DFT results

rhombohedral Ga6PtHf [R-3m]; r2SCAN; ΔE_f -0.3 eV per atom
trigonal Sn2Ru3Sc [P-3m1]; r2SCAN; ΔE_f -0.4 eV per atom
tetragonal Ca2Ba5 [I4/mmm]; r2SCAN; ΔE_f 0.0 eV per atom
orthorhombic WBaC2 [Pbca]; r2SCAN+rVV10; ΔE_f 0.1 eV per atom
delta-NbN; rVV10; ΔE_f -1.0 eV per atom; vs experiment: NbN (phase not stated): formation enthalpy -1.22 eV/atom (298 K)
monoclinic Ag2BaSiSe3S [Cm]; r2SCAN+D3(BJ); ΔE_f -1.0 eV per atom
Sr4AgAuO4F2 [C2/m]; rev-vdW-DF2 (remark: doubtful: it includes the strain energy of another functional's geometry); ΔE_f -2.5 eV per atom
tetragonal Cd2AsI [I-42d]; HSE06; ΔE_f -0.4 eV per atom
tetragonal AlGa2CuSr [I-4m2]; WC (remark: doubtful: it includes the strain energy of another functional's geometry); ΔE_f -0.4 eV per atom
PdAu2Zn6 [Immm]; r2SCAN; ΔE_f -0.2 eV per atom
AgAu2TeSe3Br [Cm]; PBEsol; ΔE_f 0.0 eV per atom
Ru5AlSi4 [P4/mmm]; r2SCAN; ΔE_f -0.7 eV per atom
monoclinic Au2YTe3 [C2/m]; r2SCAN+rVV10; ΔE_f -0.6 eV per atom
triclinic Ni5Ca2O12 [P-1]; r2SCAN+U; ΔE_f -1.3 eV per atom
hexagonal Zn3Pd2Ca [P6/mmm]; r2SCAN; ΔE_f -0.6 eV per atom
monoclinic AuSe [C2/m]; RPBE (remark: it relaxed far from the starting structure); ΔE_f -0.2 eV per atom; vs experiment: formation enthalpy -7.95 kJ/mol (powder, 298.15 K, Knudsen effusion vapour pressure)
Rb3Sr2BiO6 [C2/m]; r2SCAN; ΔE_f -1.9 eV per atom
monoclinic Hg10Au3AgMg2 [Cm]; PET-MAD-S 1.6 (machine-learned potential); ΔE_f -0.1 eV per atom
tetragonal Zn4Cu15Ge [P4/mmm]; r2SCAN; ΔE_f -0.1 eV per atom
Pd2Pt3Zn4 [P-3m1]; r2SCAN; ΔE_f -0.5 eV per atom
ZrNbCSi [P-3m1]; r2SCAN+D3(BJ)-ATM; ΔE_f -0.8 eV per atom
monoclinic IrPdZn2S5 [Pm]; r2SCAN+rVV10; ΔE_f -0.6 eV per atom
monoclinic Tm2O3; r2SCAN; ΔE_f -4.0 eV per atom; vs experiment: Tm2O3 (cubic, Ia-3): formation enthalpy -1888.7 kJ/mol (298 K)
Co2FeGa [Fm-3m]; rev-vdW-DF2; ΔE_f -0.2 eV per atom; vs experiment: formation enthalpy -103.2 kJ/mol (powder, 298 K, high-temperature direct synthesis calorimetry)
monoclinic CuBi2Se3Cl [P2_1/m]; r2SCAN+rVV10; ΔE_f -0.5 eV per atom
monoclinic Au3Sc4Y2C3 [C2/c]; r2SCAN; ΔE_f -0.7 eV per atom
monoclinic CdSn5S6 [C2/m]; LDA (remark: doubtful: it includes the strain energy of another functional's geometry); ΔE_f -0.5 eV per atom
triclinic Li4B4TeSSe6 [P1]; r2SCAN; ΔE_f -0.7 eV per atom
orthorhombic SnAg3Sr4 [Pmm2]; LDA (remark: doubtful: it includes the strain energy of another functional's geometry); ΔE_f -0.4 eV per atom
rhombohedral CAl4Cl6O [R3m]; rVV10; ΔE_f -1.1 eV per atom
orthorhombic RuCr3 [Cmcm]; r2SCAN (remark: doubtful: it includes the strain energy of another functional's geometry); ΔE_f 0.2 eV per atom
Ba3CaO4 [Pm-3m]; r2SCAN (remark: doubtful: two programs disagree under PBEsol); ΔE_f -2.8 eV per atom